Computed values

- tetragonal La2Ni4Si3P [P4mm, tetragonal]: r2SCAN (remark: metallic, and in good metals electrons carry most of the heat) bulk over shear modulus 1.76, longitudinal sound speed 5.80 km/s, transverse sound speed 3.30 km/s, mean sound speed 3.67 km/s, Debye temperature 433 K, minimum lattice thermal conductivity 1.1 W/(m K)
- hexagonal Y3Al4Sn2 [P-62m, hexagonal]: r2SCAN (remark: metallic, and in good metals electrons carry most of the heat) bulk over shear modulus 1.76, longitudinal sound speed 5.10 km/s, transverse sound speed 2.90 km/s, mean sound speed 3.23 km/s, Debye temperature 340 K, minimum lattice thermal conductivity 0.76 W/(m K)
- LaSc3Au2 [Pmc21]: r2SCAN (remark: metallic, and in good metals electrons carry most of the heat) bulk over shear modulus 2.99, longitudinal sound speed 3.63 km/s, transverse sound speed 1.74 km/s, mean sound speed 1.96 km/s, Debye temperature 204 K, minimum lattice thermal conductivity 0.48 W/(m K)
- trigonal Cr6CN2 [P-31m, trigonal]: r2SCAN (remark: metallic, and in good metals electrons carry most of the heat) bulk over shear modulus 1.31, longitudinal sound speed 7.42 km/s, transverse sound speed 4.56 km/s, mean sound speed 5.04 km/s, Debye temperature 688 K, minimum lattice thermal conductivity 1.9 W/(m K)
- monoclinic RbLiSO4 [P21/c, monoclinic]: r2SCAN bulk over shear modulus 2.42, longitudinal sound speed 4.23 km/s, transverse sound speed 2.18 km/s, mean sound speed 2.45 km/s, Debye temperature 295 K, minimum lattice thermal conductivity 0.79 W/(m K)
- rhombohedral Rb3CrBr6 [R-3c, rhombohedral]: r2SCAN+U+rVV10 bulk over shear modulus 1.83, longitudinal sound speed 2.40 km/s, transverse sound speed 1.35 km/s, mean sound speed 1.50 km/s, Debye temperature 137 K, minimum lattice thermal conductivity 0.27 W/(m K)
- tetragonal TiTaMoAl [P4mm, tetragonal]: r2SCAN (remark: metallic, and in good metals electrons carry most of the heat) bulk over shear modulus 2.10, longitudinal sound speed 5.55 km/s, transverse sound speed 2.99 km/s, mean sound speed 3.34 km/s, Debye temperature 392 K, minimum lattice thermal conductivity 1.0 W/(m K)
- Mn2Ni3Pt2 [C2/m]: r2SCAN (remark: metallic, and in good metals electrons carry most of the heat) bulk over shear modulus 2.26, longitudinal sound speed 4.79 km/s, transverse sound speed 2.53 km/s, mean sound speed 2.83 km/s, Debye temperature 359 K, minimum lattice thermal conductivity 1.0 W/(m K)
- monoclinic Bi2S3 [C2/m, monoclinic]: r2SCAN+rVV10 bulk over shear modulus 2.59, longitudinal sound speed 3.49 km/s, transverse sound speed 1.76 km/s, mean sound speed 1.98 km/s, Debye temperature 199 K, minimum lattice thermal conductivity 0.44 W/(m K) [lab value: Bi2S3 (Pnma): longitudinal speed of sound 2.864 km/s, transverse speed of sound 1.6 km/s, mean speed of sound 1.781 km/s]
- monoclinic ZrSe2S [P21/m, monoclinic]: r2SCAN+rVV10 bulk over shear modulus 1.94, longitudinal sound speed 3.54 km/s, transverse sound speed 1.95 km/s, mean sound speed 2.18 km/s, Debye temperature 226 K, minimum lattice thermal conductivity 0.51 W/(m K)
- ScRhB4 [Cmmm]: r2SCAN (remark: metallic, and in good metals electrons carry most of the heat) bulk over shear modulus 1.50, longitudinal sound speed 8.91 km/s, transverse sound speed 5.30 km/s, mean sound speed 5.87 km/s, Debye temperature 826 K, minimum lattice thermal conductivity 2.4 W/(m K)
- trigonal Mn4B2S6O25 [P-3, trigonal]: r2SCAN+U bulk over shear modulus 1.69, longitudinal sound speed 5.66 km/s, transverse sound speed 3.25 km/s, mean sound speed 3.61 km/s, Debye temperature 469 K, minimum lattice thermal conductivity 1.3 W/(m K)